First-principles data

formula	space group	case	experimental value	method	remark	work function [eV]
Ag2CuSnSe4	I-4	(110) surface, ending in AgCuSe2 over Se	-	r2SCAN+rVV10	-	5.69
Au5Ag	Cmmm	(0 1 0)-oriented surface, 12.4 Å thick layer	-	HSE	doubtful	4.87
Sc3In5	Cmmm	(1 1 1)-oriented surface	-	r²SCAN	-	3.74
CoNi4	R-3m	(10-11)-oriented surface, Ni termination above Ni and Co	-	r²SCAN	-	4.60
Ca2LaRh	Cmcm	(0 2 1)-oriented surface, La termination above Rh	-	r²SCAN	-	2.61
La2Pd3AlSi4	P-4m2	(1 0 0)-oriented surface, LaPdAlSi2 termination above LaPd2Si2	-	r²SCAN	-	4.06
Nb3Ag	P4/nmm	(0 0 1)-oriented surface	-	r²SCAN	-	3.70
rhombohedral Y2Co17	-	(11-20)-oriented surface, a half layer of Co termination above Co	-	r²SCAN	-	4.79
Zr2Co12P7	P-6	(10-10)-oriented surface, Co termination above P, Co and Co	-	r²SCAN	-	4.75
Nb3P	I-4	(1 0 1)-oriented surface, 2 Nb termination above NbP	-	r²SCAN	-	3.88
GdRu3B2	P6/mmm	(10-11)-oriented surface	-	r²SCAN	-	4.03
Sr2Ho3Se6	C2/m	(0 0 1)-oriented surface	-	r2SCAN+rVV10	-	2.20
FeB-type YbCu	-	(1 0 0)-oriented surface, Cu termination above Yb	-	r²SCAN	-	3.66
Pt	-	(3 3 1)-oriented surface	work function 5.12 eV ((331) face)	r²SCAN	-	5.41
IrIn3	P4_2/mnm	(0 0 1)-oriented surface, In termination above IrIn	-	r²SCAN	-	4.42
Ba3RuO6	C2/m	(11-1) surface, ending in O over Ba	-	r²SCAN	-	3.50
YRu2Si2	I4/mmm	(0 0 1)-oriented surface, a half layer of Y termination above Si	-	r²SCAN	-	2.39
TaB	Cmcm	(0 4 1)-oriented surface	TaB (Cmcm): work function 2.89 eV	r²SCAN	-	4.65
ErMn4Al8	I4/mmm	(1 0 1)-oriented surface, Al termination above Al and Mn2Al2	-	r²SCAN	-	4.41
ScZr5Zn4	P4/mmm	(1 1 0)-oriented surface, 6.9 Å thick layer	-	r²SCAN	-	3.83
CoNi2Al4	C2/m	(100) surface, 13.1 Å film	-	vdW-DF3-opt2	doubtful: the k-mesh, or the interpolation on it, may be too coarse	4.43
Pt3Se4Te2	-	neutral missing Se atom (site 1 of 4) in a sheet, calculated in a cell of 27 atoms	-	HISS	doubtful: this k-mesh is coarse for a metal	5.00
Mg5Zr4	I4/mmm	(1 0 1)-oriented surface, 7.6 Å thick layer	-	WC	-	3.01
MgZr	-	(001)-oriented film, around 10 Å thick, {100} surface in the parent cubic setting	-	r²SCAN	-	3.69